Simulation summary

CaNi<sub>2</sub>As<sub>2</sub> (P-3m1, trigonal)
functional: DFT (r2SCAN)
wavelength (dip in reflectance): 400 nm
reflectance (dip in reflectance): 22 %

Sr<sub>5</sub>CaTe<sub>6</sub> (C2/m, monoclinic), valence-band holes
functional: r2SCAN + spin-orbit coupling
Seebeck coefficient at 600 K (doping 1e+18 per cm³): 555 μV/K
Seebeck coefficient at 600 K (doping 1e+19 per cm³): 358 μV/K
Seebeck coefficient at 600 K (doping 1e+20 per cm³): 175 μV/K
Seebeck coefficient at 600 K (doping 1e+21 per cm³): 56 μV/K

AgGeTeS (Cm, monoclinic)
functional: r2SCAN+rVV10
unscreened plasma energy of free electrons: 3.53 eV
least unscreened plasma energy over polarisations: 0.66 eV
lowest plasmon: 15.55 eV
interband onset: 0.41 eV
sunlight absorbed by an opaque piece: 61 %
daylight through a 10 nm film: 55 %

RbGaHf<sub>2</sub>O<sub>6</sub> (P4/mmm, tetragonal), +3% (110) biaxial strain
functional: DFT (r2SCAN)
mean in-plane stress, positive in tension: 8.799 GPa

VTc(100) grown on PbSe(100)
functional: r2SCAN+rVV10
shortest distance across: 2.64 Å

YSb(100) grown on ZnO(10-10)
functional: r2SCAN+rVV10
shortest distance across: 2.22 Å
interface dipole: -0.46 eV

double perovskite Ca<sub>2</sub>LuNbO<sub>6</sub>
functional: DFT (r2SCAN)
distance to the next valence band: 0.00 eV

NbO (Pm-3m, cubic)
functional: DFT-PBEsol
volume: 12.3 Å³ per atom
experiment: volume 12.44 Å³/atom (diffraction)

monolayer WSSe (Se side down) on a TiC(100) electrode
functional: r2SCAN+rVV10 with HSE06 band edges
remark: this method failed a lab check: a barrier's change between two contacts, against spectra
electron barrier: 1.20 eV
hole barrier: 0.735 eV

Sr<sub>3</sub>Zn<sub>2</sub>In<sub>2</sub>Ge<sub>4</sub> (P-3m1, trigonal)
functional: DFT (r2SCAN)
remark: metallic, and in good metals electrons carry most of the heat
bulk over shear modulus: 1.39
longitudinal sound speed: 4.24 km/s
transverse sound speed: 2.57 km/s
mean sound speed: 2.84 km/s
Debye temperature: 287 K
minimum lattice thermal conductivity: 0.60 W/(m K)

RhAl<sub>3</sub> (Cmcm, orthorhombic)
functional: DFT-PBEsol
lowest optical phonon at the zone centre (negative if imaginary): 115.9 cm⁻¹
electron-phonon coupling constant λ: 0.247
electrons' mean free path at 300 K: 14.89 nm

amorphous Co69Nb17Si14
functional: DFT (r2SCAN)
remark: a learned potential made the glass
density: 8.33 g/cm³